BiLa$_{4}$TeSe$_{2}$ (space group P2/m) by r2SCAN+rVV10 → DOS-weighted average of E − E$_{F}$ over occupied Se 4p states -4.47 eV
Al$_{5}$CoSc (space group P4/mmm) by DFT-r2SCAN → shortest Co–Al distance 2.42 angstrom, nearest-neighbour spacing d(Al–Al) 2.58 angstrom, shortest Sc–Al distance 2.88 angstrom
CaTiPb2O6 (space group F-43m) by DFT-HSE06 → mass density 7.544 g/cm^3, ⟨d$_{NN}$⟩ 2.135 angstrom, lattice parameter along the a axis 8.077 angstrom, average of the 6 shortest interatomic distances from the Ti site 1.933 angstrom
Ag2GaAl2 (space group R-3m) by DFT-r2SCAN → EFG tensor eigenvalue V$_{zz}$ for Ag -1.12 ×10²¹ V/m², quadrupole asymmetry parameter for silver 0.00, EFG tensor eigenvalue V$_{zz}$ for Ga -6.62 ×10²¹ V/m², quadrupole asymmetry parameter for gallium 0.00, Ga quadrupolar coupling magnitude 27.4 MHz, highest pure quadrupole resonance frequency of gallium 13.7 MHz
Bi$_{3}$CeS$_{6}$ (space group P2$_{1}$/m) by r2SCAN+rVV10 → S 3p orbital occupancy per atom 4.7, DOS-weighted average of E − E$_{VBM}$ over occupied S 3p states -3.21 eV
BaGaAlSe4 (space group P4/nbm) by r2SCAN+rVV10 → EFG tensor eigenvalue V$_{zz}$ for Ba 5.92 ×10²¹ V/m², quadrupole asymmetry parameter for barium 0.00, Ba quadrupolar coupling magnitude 33.8 MHz, highest pure quadrupole resonance frequency of barium 16.9 MHz, EFG tensor eigenvalue V$_{zz}$ for Ga -1.70 ×10²¹ V/m², quadrupole asymmetry parameter for gallium 0.00
Zr3In (space group P63/mmc) by WC → volume per atom 21.7 Å3/atom; vs measured: Zr3In (Pm-3m): volume 22.18 Å³/atom (diffraction)
Sr4ZnCdGe4O2S12 (space group P-4) by DFT-HSE06 → calculated VBM–CBM gap 3.65 eV